When ScMnBi2 (Pnnm) is calculated with r²SCAN, the maximum local magnetic moment is 4.24 Bohr magnetons, the μ0M is 0.45 T, the magnitude of the spin polarization at the Fermi level is 67 % and the energy by which FM order is favored over the best competing order is 108 meV per magnetic atom.
We ran GGA-PBEsol on NaSb (P4/mmm, tetragonal) (+1% biaxial strain parallel to (001)) and found that its minimum optical phonon frequency ω_min at the Γ point (imaginary modes negative) is 111.5 cm-1.
We ran a learned potential, on a structure that the potential relaxed and DFT didn't on BaMg4P (Cmcm, orthorhombic) and found that its volume after relaxation with a machine-learning interatomic potential instead of DFT is 24.07 Å^3/atom, its energy of formation ΔEf from a machine-learned interatomic potential at the geometry optimized with that potential rather than DFT is -0.393 eV per atom and its energy relative to competing phases from a machine-learning potential, on a geometry optimized with the potential but not with DFT is 124 meV atom⁻¹.
We ran r2SCAN, of the electrons alone, at long wavelengths on Lu2SnTe4 (Fd-3m, cubic) and found that its refractive index anisotropy (Δn) is 0.000 and its refractive index (RI) is 3.409.
We ran GGA-PBEsol on Cu3Rh (Pm-3m, cubic) and found that its density is 10.15 g/cm3, its mean nearest-neighbor separation is 2.570 angstrom, its a is 3.635 angstrom, its average bond length from Rh to its 12 closest atoms is 2.570 angstrom and its average bond length from Cu to its 12 closest atoms is 2.570 angstrom.
We ran GGA-PBE on a (100) film of ScInN2 (about 10 Å thick ({110} on the underlying cubic axes), with Al for the outermost Sc) and found that its density of states within about 0.2 eV of the Fermi energy is 0.209 states/eV per atom.
We ran r2SCAN+rVV10 on CdI2 (Pnma) and found that its magnetic moment per atom is 0.00 Bohr magnetons per atom.
We ran EAM (force field) on the (11-20) surface of PdNi (R-3m, rhombohedral) (5.4 Å slab) and found that its γ_surf is 1.77 J/m2.
We ran r²SCAN on K3Ta(O2)4 (I-42m) and found that its calculated band gap is 3.95 eV.
When CuVF7 (C2/m) is calculated with r2SCAN+U, the magnetic moment per atom is 0.00 Bohr magnetons per atom.
When BaAu2SnS4 (C2221, orthorhombic) is calculated with HSEsol, the E_form is -0.86 eV per atom.
When Ca3Mg4Si4 (I4/mmm, tetragonal) is calculated with r²SCAN, the density is 2.22 g/cm3, the ΔE vs. competing phases is 36 meV atom⁻¹, the cohesive energy of the solid is 3.29 eV per atom and the density of states at the Fermi level is 0.22 per eV per atom.
Experiment gives unstrained AgAlS2 (I-42d) a band gap of 3.13 eV (single crystal, room-temperature gap). When AgAlS2 (P3m1, trigonal) (under uniaxial strain of +1.5% in the [0001] direction) is calculated with DFT-LDA, the calculated min. direct gap is 1.618 eV.
When Tl3MnFeS4 (Cmm2, orthorhombic) is calculated with r²SCAN, the maximum local magnetic moment is 3.75 Bohr magnetons and the μ0M is 0.00 T.
When Ga4VO8 (C2/m, monoclinic) is calculated with r2SCAN+U (remark: the magnetic order is undecided), the magnetic moment per atom is 0.08 Bohr magnetons per atom.
We ran PET-OMAD-S (machine-learned potential) on TiNbC2 (I41/amd, tetragonal) and found that its elastic tensor component C44 is 124.3 GPa, its Poisson's ratio from the Hill-averaged bulk and shear moduli is 0.247, its polycrystalline longitudinal sound velocity is 8.409 km s⁻¹, its shear sound speed (polycrystalline) is 4.875 km s⁻¹ and its θD from the mean sound velocity is 736.2 K.